| formula | space group | case | theory | remark | result | experiment |
|---|---|---|---|---|---|---|
| TiO2 | P21/c | - | rigid-ion Morse (force field) | without LO-TO splitting | highest phonon wavenumber at q = 0 (without LO–TO splitting) 984 cm⁻¹ | TiO2 (rutile, P42/mnm): highest zone-centre phonon = 826 cm⁻¹ (Raman-active B2g mode) |
| PdAg₃ | I4/mmm, #139 | - | r2SCAN meta-GGA | - | Pd 4d partial density of states at the Fermi level per eV per Pd atom 0.20; Ag 4d partial density of states at the Fermi level per eV per Ag atom 0.044 | - |
| calcium scandate | Pnma, #62 | - | an estimate of Ce³⁺'s light (r²SCAN+U ΔSCF and a learned potential's force constants) | - | Ce(III) luminescence Stokes shift (est.) 0.41 eV; estimated PL linewidth of each Ce(III) doublet component at T = 300 K 261 meV | - |
| Bi5O7F | P-1 | - | r²SCAN+rVV10 | - | electron effective mass m* (in-plane) 1.1 m0; m*_DOS (electrons) 1.6 m0; electron effective density of states (Nc) at 300 K 5e+19 cm^-3; energy distance from the lowest conduction band to the next 0.13 eV; effective mass of holes 2.3 m0; in-plane hole effective mass 1.9 m0 | - |
| RaAl₂As₂O₇ | R32, #155 | - | r2SCAN meta-GGA | - | electron eff. mass (ab plane) 1.4 m0; electron mass parallel to the c-axis 3.1 m0 | - |
| Ge2SeTe | R3m | sheet, 1 layer | rev-vdW-DF2 | doubtful | E_vac − E_CBM 3.6 eV | - |
| Ru2Rh2NiAl5 | P4mm | (110) surface, 8.4 Å film | HSE06 hybrid DFT | doubtful: it includes the strain energy of another functional's geometry | surface energy 2.3 J/m2 | - |
| LiSbBr₆ | C2/m, #12 | - | r²SCAN with spin–orbit coupling | - | r2SCAN band gap with spin-orbit coupling 0.87 eV | - |
| LiYSn2 | I4/mmm | - | DFT (PBEsol) | - | bulk modulus B_0 56 GPa | - |
| Sn(100) grown on Pd₄Se(100) | - | - | r²SCAN+rVV10 | - | W_sep 2.99 J/m2; shortest distance across the interface 2.56 Å | - |
| Mn3Al | I4/mmm | - | r2SCAN meta-GGA | - | occupation n_3d per Mn atom 5.7; band center ε_3d − E_F of occupied Mn states -2.77 eV; occupation n_3p per Al atom 2.8; band center ε_3p − E_F of occupied Al states -3.31 eV | - |
| CsLiPbCl4 | P21/m | - | r²SCAN+rVV10 | - | magnitude of e²qQ/h at the Li site 0.045 MHz; highest nuclear quadrupole resonance frequency of lithium 0.023 MHz; electric field gradient V_zz at Pb 12.9 ×10²¹ V/m²; asymmetry parameter of the electric field gradient at Pb 0.92 | - |